Simulation summary

- tellurium disulfide (C2), +2.25% shear strain between [001] and [010]: HSE06+D3 (remark: without LO-TO splitting) maximum zone-center phonon frequency (no LO-TO splitting) 462 cm⁻¹
- zinc-blende InP (F-43m), +1.2% shear strain between [110] and [001]: PBEsol (remark: without LO-TO splitting) maximum zone-center phonon frequency (no LO-TO splitting) 297 cm⁻¹; vs experimental value: unstrained InP (zinc blende, F-43m): highest zone-centre phonon = 305 cm⁻¹ (single crystal, 300 K, Raman scattering)
- rock-salt sodium fluoride: r2SCAN (remark: without LO-TO splitting) maximum zone-center phonon frequency (no LO-TO splitting) 262 cm⁻¹; vs experimental value: highest zone-centre phonon = 250.5 cm⁻¹
- lithium aluminum tin oxide LiAlSn2O6 (R3): rigid-ion Morse (force field) (remark: without LO-TO splitting) maximum zone-center phonon frequency (no LO-TO splitting) 829 cm⁻¹
- zirconium cobalt phosphide ZrCo2P2 (P-3m1), +3% uniaxial strain along [11-20], other dimensions held: MACE-MPA-0 (machine-learned potential) (remark: without LO-TO splitting) maximum zone-center phonon frequency (no LO-TO splitting) 359 cm⁻¹
- vanadium manganese tin carbide VMn3Sn2C2 (P3m1): PBEsol (remark: without LO-TO splitting) maximum zone-center phonon frequency (no LO-TO splitting) 658 cm⁻¹
- TlYGeCl6 (P312): SevenNet-l3i5 (machine-learned potential) (remark: without LO-TO splitting) maximum zone-center phonon frequency (no LO-TO splitting) 243 cm⁻¹
- C5H5ClCuN2O3 (C2/c): r²SCAN+rVV10 (remark: without LO-TO splitting) maximum zone-center phonon frequency (no LO-TO splitting) 3537 cm⁻¹
- Pb5SnS5Te (P3m1), -2% biaxial strain in the (11-20) plane: rVV10 (remark: without LO-TO splitting) maximum zone-center phonon frequency (no LO-TO splitting) 233 cm⁻¹
- Be7CdS5Se3 (P3m1), +0.5% biaxial strain in the (0001) plane: r2SCAN (remark: without LO-TO splitting) maximum zone-center phonon frequency (no LO-TO splitting) 635 cm⁻¹
- NbNaKOF5 (P4/nmm): r2SCAN (remark: without LO-TO splitting) maximum zone-center phonon frequency (no LO-TO splitting) 978 cm⁻¹; vs experimental value: highest zone-centre phonon = 975 cm⁻¹ (ATR infrared spectroscopy)
- manganese metasilicate (R-3), +1.6% biaxial strain in the (0001) plane, other dimensions held: PBEsol (remark: without LO-TO splitting) maximum zone-center phonon frequency (no LO-TO splitting) 737 cm⁻¹
- potassium rubidium platinum hydride KRb3Pt2H4 (P-4m2): r²SCAN+D3(BJ)-ATM (remark: without LO-TO splitting) maximum zone-center phonon frequency (no LO-TO splitting) 2015 cm⁻¹
- Al3W3Nb2TaTi3 (Imm2), +2% biaxial strain in the (001) plane, other dimensions held: PET-OMat-S+D3(BJ) (machine-learned potential) (remark: without LO-TO splitting) maximum zone-center phonon frequency (no LO-TO splitting) 326 cm⁻¹
- barium iridium oxide Ba2IrO6 (Fm-3m): HSE06 (remark: without LO-TO splitting) maximum zone-center phonon frequency (no LO-TO splitting) 789 cm⁻¹
- SrCo2Pb2 (I4/mmm): r2SCAN (remark: without LO-TO splitting) maximum zone-center phonon frequency (no LO-TO splitting) 215 cm⁻¹